Simulation summary

With PBEsol+SOC, we obtain for RbGeSbBr6 (#149) a conduction-band effective mass of 0.68 m₀.
With HSE, we obtain for Cu3FeCmTi3O12 (#148) a calculated band gap Eg of 2.81 eV.
Calculations on Cs4K2BiAs (P-6m2) with r2SCAN+rVV10 shifted to the HSE06 gap yield a calculated absorption onset relative to the band gap of 0.38 eV, a direct absorption edge (α = 10 μm⁻¹) of 1.63 eV, an absorption coefficient at 589 nm from direct transitions of 29 per μm and an ideal solar cell efficiency for a 0.5 μm thick absorber with direct absorption only of 12.6 %.
With HSE06+D3, we obtain for Na2H16SO12 (#2) an atomic volume of 8.4 A^3/atom. Experiment gives it a volume of 8.45 Å³/atom (293 K, diffraction).